First-principles data

strontium calcium beryllium phosphide SrCaBeP2 in Cmc21 by PET-MAD-S 1.6 (machine-learned potential) -> V/N 21.8 Å³/atom
crystalline Mo3Zr on top of amorphous ZrO2 by DFT (r2SCAN) (remark: a learned potential made the glass) -> vacuum work function of the separated metal slab 4.021 eV, rigid work of separation 3.460 J/m2
barium calcium ruthenium oxide Ba3CaRuO6 in R-3c, (01-12) facet, terminated by O over BaCa, from the bulk band edges by hybrid DFT (HSE06) -> surface ionisation energy 3.58 eV
double perovskite Ca2ScSbO6, substitutional fluorine impurity at the oxygen site (F_O), 4e (0.16, 0.03, 0.26) by hybrid DFT (HSE06) -> charge-state transition level (−1/+1) referenced to the VBM 4.36 eV, charge-state transition level (−1/+1) under the CBM 1.42 eV
YMn6Sn6 (Y166) in P6/mmm by DFT (r2SCAN) (remark: metallic, and in good metals electrons carry most of the heat) -> PBEsol Wiedemann-Franz electronic thermal conductivity κ_el at room temperature 37 W m-1 K-1, B/G 1.22, longitudinal wave speed c_L 4.06 km/s, speed of sound (transverse waves) 2.54 km/s, mean sound velocity v_m 2.80 km/s, T_D 309 K, minimal lattice thermal conductivity (k_min) 0.70 W m-1 K-1
Y-Pd-Ag-In compound Y3PdAg2In3 in P-62m by DFT (r2SCAN) -> plasma frequency 3.73 eV, square root of the mean-square Fermi velocity 4.97 ×10⁵ m/s, ρ·λ 18.5 ×10⁻¹⁶ Ω m², ħω_p,min 2.75 eV, largest principal plasma frequency 5.14 eV, figure of merit ρλ along the optimal transport axis 9.49 ×10⁻¹⁶ Ω m²
TaSeBr in C2/m by r2SCAN+rVV10 -> calculated E_g (with SOC) 0.00 eV
TbHg(110) [Pm-3m] deposited on Sr3P2O8(01-12) [R-3m], coincidence cell 2 by r2SCAN+rVV10 (remark: this method failed a lab check: work of separation) -> work of separation per unit area 1.62 J/m2
Lu-Ir compound LuIr in P63/mmc by hybrid DFT (HSE06) -> V/N 21.5 Å³/atom [experimental value: LuIr (Pm-3m): volume = 18.46 Å³/atom (diffraction)]
Cd2SnGeP4 in I-4, tin-on-cadmium antisite (Sn_Cd), at (0, 0, 0) on Wyckoff site 2a, growth optimized to form this defect by r2SCAN with HSE06 band edges (remark: further charges may be stable) -> formation energy with the Fermi level at midgap 0.54 eV
CuPd(110) on MoN(10−11) (δ-MoN structure) by r2SCAN+rVV10 -> interface separation energy 3.11 J/m2, adhesion energy W_ad (capped at twice the metal's surface energy) 3.11 J/m2, contact angle (CA) 54 deg, equilibrium interfacial distance d_0 1.90 angstrom
K3(B12H12)I in R-3m by DFT (r2SCAN) (remark: has imaginary modes) -> min. phonon freq. (imag. as negative) -42 cm-1, maximum phonon frequency 2606 cm-1
KLaTeS in R3m by hybrid DFT (HSE06) -> calculated band gap E_g 2.34 eV
In3GaPAs3 in P3m1 by r2SCAN+D4 -> calculated band gap E_g 0.20 eV
spinel MnSc2S4 by r2SCAN and PBEsol+U -> centre of the most intense infrared absorption band 232 cm-1, infrared intensity I_IR of the strongest IR-active phonon 3050 km/mol, total intensity of the IR-active modes 4399 km/mol, highest longitudinal-optic (LO) polar mode frequency 389 cm-1
BaSrFeO4 in Cmcm by r2SCAN+U -> absolute value of the nuclear quadrupole coupling constant of strontium 6.05 MHz, highest Sr NQR frequency 0.930 MHz, EFG tensor eigenvalue V_zz for Fe -3.36 ×10²¹ V/m², Fe quadrupolar asymmetry parameter η_Q 0.01
Sr3As2 (tristrontium diarsenide) in P-3m1 by r2SCAN+rVV10 -> ΔE_f -1.33 eV atom⁻¹ [experimental value: Sr3As2 (phase not stated): formation enthalpy = -147.3 kcal/mol, or -1.278 eV/atom (298 K)]
amorphous Si58Sr19B18Al5 oxide by DFT (r2SCAN) (remark: a learned potential made the glass) -> dielectric constant κ (static) 5.867
Pb3O4 (lead tetroxide) in P42/mbc, neutral lead vacancy (V_Pb), Wyckoff site 8h, x = 0.15, y = 0.16, z = 0, lead-rich growth by DFT (r2SCAN) -> total magnetic moment change ΔM 0.0 Bohr magnetons
Sn(100)/BP(110) interface by r2SCAN+rVV10 (remark: this method failed its lab check) -> interface separation energy 1.07 J/m2, adhesion energy W_ad (capped at twice the metal's surface energy) 1.07 J/m2
Sr-Au-Sn compound SrAu4Sn6 in I-42m by DFT (r2SCAN) -> N(E_F) with SOC 0.29 per eV per atom
rubidium potassium copper arsenide RbKCuAs in P21/m, substitutional calcium impurity at the rubidium site (Ca_Rb), 1-in-8 replacement by hybrid DFT (HSE06) (remark: doubtful: it includes the strain energy of another functional's geometry) -> substitutional energy 0.78 eV
ZrW2O8 (zirconium tungstate) in Pmn21, neutral tungsten-on-zirconium antisite (W_Zr), 44-atom cell, chemical potentials of the pure elements by hybrid DFT (HSE06) -> E_form 6.04 eV
bismuth magnesium zirconium oxide BiMg2ZrO6 in R3 by DFT (r2SCAN) -> O 2p orbital occupancy per atom 5.1, VBM-referenced center of mass of the occupied O 2p partial DOS -3.05 eV
Al3In4N4P3 in Imm2 by rev-vdW-DF2 -> calculated band gap E_g 0.00 eV
zirconium zinc tin carbide Zr4ZnSnC2 in P-6m2 by DFT (r2SCAN) -> calculated band gap E_g 0.00 eV
Mg-Ru-Pd-Sn compound MgRuPdSn in F-43m by DFT (r2SCAN) -> ruthenium 4d density of states at the Fermi energy per eV per ruthenium atom 0.83, palladium 4d density of states at the Fermi energy per eV per palladium atom 0.26, tin 5s density of states at the Fermi energy per eV per tin atom 0.024, tin 5p density of states at the Fermi energy per eV per tin atom 0.29
BaMo3O10 (barium trimolybdate) in P21/c, oxygen self-interstitial (O_i) by hybrid DFT (HSE06) -> charge-state transition level (0/+1) referenced to the VBM 1.62 eV, charge-state transition level (0/+1) under the CBM 2.15 eV, charge-state transition level (−2/0) referenced to the VBM 2.99 eV, charge-state transition level (−2/0) under the CBM 0.77 eV
cesium thallium vanadium bromide Cs2TlVBr6 in Fm-3m by r2SCAN+U+rVV10 shifted to the HSE06 gap -> n(0) 1.97, high-frequency relative permittivity 3.88, index of refraction n for 589 nm light 2.08, direct optical absorption onset E_onset at 1 μm⁻¹ 2.47 eV, calculated onset–gap separation (E_onset − E_gap) 0.17 eV, direct optical absorption onset E_onset at 10 μm⁻¹ 3.54 eV
C2ClNO in P-1, under 1 GPa by rev-vdW-DF2 (remark: doubtful) -> reciprocal of the direction-averaged inverse hole effective mass 3.835 m₀
Ca-In-Sn compound Ca2InSn in P4/mmm by DFT (r2SCAN) -> In 5s orbital occupancy per atom 1.6, centroid of the occupied In 5s PDOS (E_F = 0) -5.22 eV, In 5p orbital occupancy per atom 2.7, centroid of the occupied In 5p PDOS (E_F = 0) -1.81 eV, Sn 5s orbital occupancy per atom 1.6, centroid of the occupied Sn 5s PDOS (E_F = 0) -7.09 eV
LiCa2AlSi2 in Ibam by DFT-PBEsol -> V/N 20.7 Å³/atom